Computed values

We ran LDA on C3 Nb2 Ta1 W1 in R3m and found that its mean density of states in a window of roughly ±0.4 eV centred on E$_F$ is 0.443 states/eV per atom. We ran WC on KF3 in R-3m (remark: doubtful) and found that its reciprocal of the direction-averaged inverse hole effective mass is 5.991 mₑ. When Pt1 Tl2 in I4/mcm is calculated with r2SCAN, the calculated bandgap is 0.00 eV. Measurements on Pt1 Tl2 (I4/mcm) find a band gap of 0 eV (C16, a metal, no gap). We ran r2SCAN+rVV10 on Ag2FeSnSe4 in Pmn21 and found that its effective mass of electrons along the crystallographic a axis is 0.18 mₑ, its electron effective mass along [001] is 0.21 mₑ and its effective electron mass in the b direction is 0.42 mₑ. We ran r2SCAN on Ba2 La3 N6 Np1 in C2/m and found that its Fermi-level density of states is 0.39 per eV per atom. When CdHf deposited on amorphous HfO$_2$ is calculated with r2SCAN with HSE06 band edges (remark: a learned potential made the glass; doubtful), the Φ$_{Bp}$ is 4.32 eV. We ran r2SCAN on Rh4 Si1 Ti1 Zn2 in P4/mmm and found that its imaginary part of the dielectric constant due to interband transitions at 3 eV is 21 and its imaginary part of the dielectric constant due to interband transitions at 5 eV is 9.0. When ScPtPd2 in P4/mmm (at 10 GPa) is calculated with MS-B86bl, the atomic volume is 14.9 Å³/atom. When Cu4 Sc1 Y1 in Immm is calculated with r2SCAN, the free-carrier plasma frequency is 5.01 eV, the RMS Fermi velocity is 5.40 ×10⁵ m/s, the ρ$_0$ × λ is 11.4 ×10⁻¹⁶ Ω m², the smallest principal plasma frequency is 3.99 eV, the maximum plasma frequency is 5.72 eV and the ρλ product along the best axis is 9.27 ×10⁻¹⁶ Ω m². We ran r2SCAN+rVV10 on yttrium monochloride in R-3m (remark: metallic, and in good metals electrons carry most of the heat) and found that its T$_D$ is 221 K and its amorphous limit of the lattice thermal conductivity is 0.47 W/mK. We ran r2SCAN on B6 Ba8 Eu1 N12 in Pm-3m and found that its saturation magnetization is 0.16 T. We ran r2SCAN on ordered RhIn$_{0.2}$Al$_{0.8}$ in P4/mmm and found that its distance between the nearest rhodium and aluminum atoms is 2.54 Å and its distance between the nearest rhodium and indium atoms is 2.83 Å. We ran linear response in r2SCAN on ZrGa3 in I4/mmm (spin-orbit: if heavy) and found that its electron-phonon interaction constant λ is 0.32. When Cd1 Se4 Sn1 Tl2 in I-42m (cell and ions relaxed in r2SCAN+rVV10) is calculated with G0W0 from r2SCAN, plus r2SCAN's shift by spin-orbit coupling, the calculated bandgap is 1.33 eV. In experiments on Cd1 Se4 Sn1 Tl2 (I-42m), the band gap is 1.39 eV (optical). When SnSb in Cmcm is calculated with r2SCAN+rVV10, the imaginary part of the dielectric constant due to interband transitions at 0.5 eV is 30, the imaginary part of the dielectric constant due to interband transitions at 0.75 eV is 18, the imaginary part of the dielectric constant due to interband transitions at 1 eV is 24, the imaginary part of the dielectric constant due to interband transitions at 1.25 eV is 29, the imaginary part of the dielectric constant due to interband transitions at 1.5 eV is 32 and the imaginary part of the dielectric constant due to interband transitions at 2 eV is 22. When Bi2 Cl7 Tl1 in P-1 is calculated with r2SCAN+rVV10, the elastic constant C$_{24}$ is -0.9 GPa, the elastic constant C$_{25}$ is -1.6 GPa, the elastic constant C$_{26}$ is -0.1 GPa, the elastic constant C$_{34}$ is 1.7 GPa, the elastic constant C$_{35}$ is 4.2 GPa and the elastic constant C$_{36}$ is 0.1 GPa. We ran r2SCAN on B2 P1 Sb1 in R3m and found that its lowest Γ-point phonon frequency excluding acoustic modes (imaginary reported as negative) is 156.2 cm^-1, its mean phonon thermal conductivity κ$_{ph}$ at a temperature of 300 K is 146.5 W/mK, its c-axis component of the lattice thermal conductivity tensor at 300 K is 119.9 W/mK and its orientation-averaged phonon thermal conductivity at 300 K for isotopically pure material is 177.6 W/mK. We ran HSE06 + spin-orbit coupling on electrons in ordered Sn$_{0.875}$Ge$_{0.125}$O$_2$ in Immm and found that its S at carrier concentration 1e+18 cm⁻³ and T = 600 K is -397 μV K⁻¹, its S at carrier concentration 1e+19 cm⁻³ and T = 600 K is -207 μV K⁻¹ and its S at carrier concentration 1e+20 cm⁻³ and T = 600 K is -66 μV K⁻¹. When a (2 3 1)-oriented Cu4 Li1 surface in I4/m is calculated with r2SCAN, the work function φ is 3.90 eV. We ran HSE06 on a (1 0 1)-oriented Bi1 F4 Li1 surface in I4$_1$/a (9.6-Å-thick slab) and found that its surface ionisation energy is 7.79 eV. We ran HSE06 on a (01-15)-oriented delafossite silver indium oxide surface (terminated by a half-occupied layer of Ag, with O beneath, from the bulk band edges) and found that its surface ionisation energy is 5.74 eV. When Co1 F6 Pu1 in R-3 is calculated with r2SCAN+U, the spin splitting between the valence band edges is 0.98 eV and the opposite-spin conduction band edge above the CBM is 0.96 eV. When Nb4 Pd1 in C2/m is calculated with r2SCAN, the atomic volume is 17.3 Å³/atom. When Mg2CoH5 in P4/nmm is calculated with r2SCAN, the electron polaron coupling constant α is 1.31, the electron polaron binding energy is 60 meV, the polaron-renormalized electron effective mass is 0.86 mₑ, the α$_h$ is 2.51, the E$_b$ (hole polaron) is 118 meV and the effective mass of the hole polaron is 4.3 mₑ.